Calculated properties

## Br4 Na2 V1 in Cmmm
r2SCAN+U+rVV10 results
formation energy: -1.53 eV per atom

## Fe1 O2 Rb1 in Pbca
r2SCAN+U results
formation energy: -1.78 eV per atom

## Mn5 Mo5 Si6 in Amm2
r2SCAN results
formation energy: -0.40 eV per atom

## CoSn-type RhPb
BEEF-vdW, with its ensemble's spread results
formation energy: -0.04 eV per atom
observed: formation enthalpy = -33 kJ/mol (high-temperature direct synthesis calorimetry)

## LiNbO3-type ZnSnO3
r2SCAN results
formation energy: -1.74 eV per atom

## In1 La1 Po2 in Amm2
PET-MAD-S 1.6 (machine-learned potential) results
formation energy: -1.06 eV per atom

## B2 F2 O1 Pb1 S2 in Cm
rVV10 results
formation energy: -1.68 eV per atom

## Hf1 O1 Sn1 in P3m1
RPA@r2SCAN results
remark: doubtful: it includes the strain energy of another functional's geometry
formation energy: -1.54 eV per atom

## Mo1 Re1 Se4 in Cm
rev-vdW-DF2 results
formation energy: -0.40 eV per atom

## C3 Pb3 Si2 in Fmm2
vdW-DF2 results
formation energy: 0.68 eV per atom

## B4 Mn1 Mo1 W2 in Pmm2
r2SCAN results
formation energy: -0.44 eV per atom

## ZrTi2Zn3 in P4/mmm
r2SCAN results
formation energy: -0.26 eV per atom